Simulation summary

Y$_4$InSn$_3$ [Pmm2, no. 25]
functional: r2SCAN
hull distance: 19 meV atom⁻¹
atomisation energy per atom: 4.39 eV atom⁻¹
DOS at E$_F$: 0.58 per eV per atom
band-structure Sommerfeld coefficient γ$_{band}$: 10.88 mJ/(mol K²)
theoretical density: 6.19 g/cc
spin-orbit-corrected formation energy per atom: -0.811 eV atom⁻¹

LaIrGe3 [I4mm]
functional: r2SCAN
hull distance: 0.0 meV atom⁻¹
atomisation energy per atom: 5.31 eV atom⁻¹
DOS at E$_F$: 0.28 per eV per atom
band-structure Sommerfeld coefficient γ$_{band}$: 3.30 mJ/(mol K²)
theoretical density: 9.12 g/cc
spin-orbit-corrected formation energy per atom: -0.769 eV atom⁻¹
experiment: Sommerfeld coefficient 4 mJ/(mol K²) (below 8 K, from the heat capacity, on a polycrystal)

Sr$_4$Cu$_2$Fe$_3$O$_8$Se$_2$ [I4/mmm, no. 139]
functional: r2SCAN
hull distance: 3 meV atom⁻¹
atomisation energy per atom: 5.02 eV atom⁻¹
DOS at E$_F$: 0.13 per eV per atom
band-structure Sommerfeld coefficient γ$_{band}$: 5.9 mJ/(mol K²)
theoretical density: 5.62 g/cc

MnTa$_4$S$_8$ [P6$_3$/mmc, no. 194]
functional: r2SCAN
hull distance: 0.0 meV atom⁻¹
atomisation energy per atom: 5.78 eV atom⁻¹
DOS at E$_F$: 0.36 per eV per atom
band-structure Sommerfeld coefficient γ$_{band}$: 11.0 mJ/(mol K²)
theoretical density: 7.08 g/cc
spin-orbit-corrected formation energy per atom: -1.263 eV atom⁻¹